Calculated properties

crystal  space group  system  theory  remark  result  observed
AsCaCu$_2$Sb  P3m1  -  DFT (r2SCAN)  without LO-TO splitting  highest Γ-point phonon frequency 253 cm-1  -
Ce$_3$Ni$_6$Si$_2$  Im$\bar{3}$m  -  DFT (r2SCAN)  -  density of states at the Fermi energy 0.94 per eV per atom  -
Ba$_2$GePdRh  P4/nmm  -  DFT (r2SCAN)  metallic, and in good metals electrons carry most of the heat  K/G 2.50; v$_l$ 3.15 km s⁻¹; shear-wave speed c$_s$ 1.61 km s⁻¹; Debye-averaged speed of sound 1.80 km s⁻¹; θ$_D$ 174 K; lower limit of lattice thermal conductivity 0.37 W/m-K  -
Ge$_3$NiP$_4$  I$\bar{4}$2m  -  DFT (r2SCAN)  -  rms atomic displacement of nickel per Cartesian direction at 298 K 0.077 Å; rms atomic displacement of germanium per Cartesian direction at 298 K 0.079 Å; rms atomic displacement of phosphorus per Cartesian direction at 298 K 0.079 Å  -
CsLuO$_8$W$_2$  P2/c  holes  r²SCAN with spin–orbit coupling  The holes are so heavy that they may hop rather than move in bands, which the calculation assumes  Seebeck coefficient at room temperature and a carrier concentration of 1e+18 cm⁻³ 756 μV/K; Seebeck coefficient at room temperature and a carrier concentration of 1e+19 cm⁻³ 557 μV/K; Seebeck coefficient at room temperature and a carrier concentration of 1e+20 cm⁻³ 360 μV/K; Seebeck coefficient at room temperature and a carrier concentration of 1e+21 cm⁻³ 172 μV/K  -
InNbTi  P6$_3$/mmc  -  DFT (r2SCAN)  -  magnitude of the Nb quadrupole coupling constant 7.43 MHz; highest Nb NQR frequency 1.24 MHz; principal component of the electric field gradient at the indium site 3.47 ×10²¹ V/m²; In quadrupolar asymmetry parameter η$_Q$ 0.00; magnitude of the In quadrupole coupling constant 64.7 MHz; highest In NQR frequency 10.8 MHz  -
AuNb$_3$  Pm$\bar{3}$n  -  HSEsol  -  volume per atom 17.2 Å3/atom  volume 17.66 Å³/atom (diffraction)
Cu$_2$RbS$_4$V  Ama2  -  PBE+U  -  unit cell dimension a 7.530 Å; unit-cell edge length b 18.752 Å; c 5.448 Å  a = 7.382, b = 18.187, c = 5.413 Å (293 K, diffraction, on the paper's own axes)
Br$_6$CoHg$_2$  C2/c  -  r²SCAN+U+rVV10  -  theoretical lowest direct bandgap 2.45 eV; theoretical E$_g$ (with SOC) 2.27 eV  -
P$_{10}$Si$_7$Sr  P1  -  r²SCAN shifted to the HSE06 gap  -  RI (long-wavelength limit) 3.17; high-frequency dielectric constant 10.1; n at 589 nm 3.62; long-wavelength Δn 0.117; 589 nm birefringence 0.174; absorption threshold for vertical transitions at α = 1 μm⁻¹ 1.70 eV  -
FeRuTe4  P2/m, monoclinic  -  DFT (r2SCAN)  -  K/G 1.36; v$_l$ 4.99 km s⁻¹; shear-wave speed c$_s$ 3.04 km s⁻¹; Debye-averaged speed of sound 3.36 km s⁻¹; θ$_D$ 355 K; lower limit of lattice thermal conductivity 0.78 W/m-K  -
AsP5  -  neutral P-on-As antisite in a sheet, 30-atom cell  DFT (PBEsol)  doubtful  conduction band minimum below the vacuum level 4.24 eV  -
ordered Fe$_5$Ge$_{1.5}$Si$_{1.5}$  P$\bar{6}$2m  double counting: fixed, bands: pbesol, kelvin: 600  PBEsol+DMFT at 600 K with a fixed double counting  -  magnetic-ion contribution to the states at the poorer edge of the DMFT gap (0 if there is no gap or a wide band sets it) 0.00 %  -
SrCdAsI  R-3m  -  r²SCAN+D3(BJ)  -  lowest optical-branch frequency at the BZ center (negative for an imaginary mode) 28.80 cm-1  -
Yb2Pb  P63/mmc  -  DFT (r2SCAN)  -  optical absorption per unit volume of a small spherical particle in water between 400 and 700 nm 15 μm²/μm³; optical absorption per unit volume of a small spherical particle in water between 700 and 1350 nm 5.2 μm²/μm³  -
Ag$_2$CuS$_4$Sb  I$\bar{4}$2m  -  DFT (r2SCAN)  -  zero-point volume expansion 0.55 % of volume; average atomic volume at room temperature 22.59 Å3/atom; crystal density (300 K) 4.86 g/cc; static bulk modulus 61 GPa; modulus of hydrostatic compression at a temperature of 0 K 60 GPa; modulus of hydrostatic compression at a temperature of 300 K 59 GPa  -